Task: estimate the r2SCAN result for CoOs₃ (space group Pm3̄m, cubic).
Answer: average volume per atom 13.1 Å³/atom

Task: estimate the HSE06 result for AgCl₈Mn₃ (space group C2/m, monoclinic) (remark: or more, without spin-orbit coupling).
Answer: minimum same-k energy spacing from the lowest conduction band to the next near the conduction band minimum in HSE06 3 eV and minimum vertical separation between the two lowest conduction bands near the CBM (HSE06, up to 5 eV) 5.00 eV

Task: estimate the r2SCAN result for AgLa₆Ru₂ (space group C2/m, monoclinic).
Answer: bulk modulus 43 GPa

Q: What does r2SCAN with HSE06 band edges give for the TiSb₂–GaN(0001) interface (remark: this method failed its lab check)?
A: The n-type Schottky barrier height is 0.64 eV and the p-type Schottky barrier height is 2.51 eV.

Q: What does PBE give for CsCuS₆ (space group P1̄, triclinic)?
A: The average volume per atom is 29.2 Å³/atom.
As measured, it has a volume of 25.24 Å³/atom (diffraction).

Q: What does r2SCAN give for O₄SiTh (space group P2₁/c, monoclinic)?
A: The lattice thermal conductivity along the most conductive direction at 300 K (r2SCAN) is 4.42 W m-1 K-1.

Q: What does PBE0 give for the C_Si–Oᵢ complex in beta-N₄Si₃ (remark: C_Si–O_i(0) can rearrange into a lower defect; C_Si–O_i can rearrange into a lower defect)?
A: The complex binding energy for C_Si⁰ + Oᵢ⁰ → (C_Si-Oᵢ)⁰ (positive means attraction) is 1.55 eV.

Q: What does rev-vdW-DF2 give for LuZnGe (space group P63/mmc)?
A: The average volume per atom is 18.9 Å³/atom.

Task: estimate the r2SCAN+rVV10 result for C₈H₄ClN₂OTl (space group P2₁/c, monoclinic).
Answer: mean atoms-in-molecules (AIM) basin volume for Tl 30.5 Å³, mean atoms-in-molecules (AIM) basin volume for C 9.9 Å³, mean atoms-in-molecules (AIM) basin volume for O 12.7 Å³, mean atoms-in-molecules (AIM) basin volume for N 16.6 Å³, mean atoms-in-molecules (AIM) basin volume for H 6.1 Å³ and mean atoms-in-molecules (AIM) basin volume for Cl 28.8 Å³

Task: estimate the HSE06 result for a (10-10) film of Zr6AlAs2 (about 13 Å thick (on the ordered crystal's own axes), with Hf for the outermost Zr).
Answer: work function φ 3.50 eV

Q: What does r2SCAN give for Al₂Ni₆Y₃ (space group Im3̄m, cubic)?
A: The modulus of rigidity (G) is 56 GPa and the Young's modulus E is 144 GPa.

Task: estimate the LDA result for In4AlP2As3 (space group R3m).
Answer: theoretical E_gap 0.27 eV

Q: What does r2SCAN give for a neutral P vacancy in Pt4InP (space group P4/mmm) (24-atom cell)?
A: The average outward breathing displacement of the defect's nearest neighbours is -0.038 Å and the maximum host-atom displacement Δr_max is 0.038 Å.

Q: What does r2SCAN give for MgNiRuGa (space group Pmmm)?
A: The n(Ga 4p) per atom summed over filled states is 2.5 and the occupied Ga 4p band centre relative to E_F is -3.43 eV.

Q: What does r2SCAN give for HfO₃Pb (space group I4/m, tetragonal)?
A: The ΔE_f is -2.78 eV per atom.

Q: What does HSEsol give for a (110)-oriented CsCl-type AuSc surface (14.2 Å film) (remark: doubtful: it includes the strain energy of another functional's geometry)?
A: The surface formation energy is 1.34 J m-2.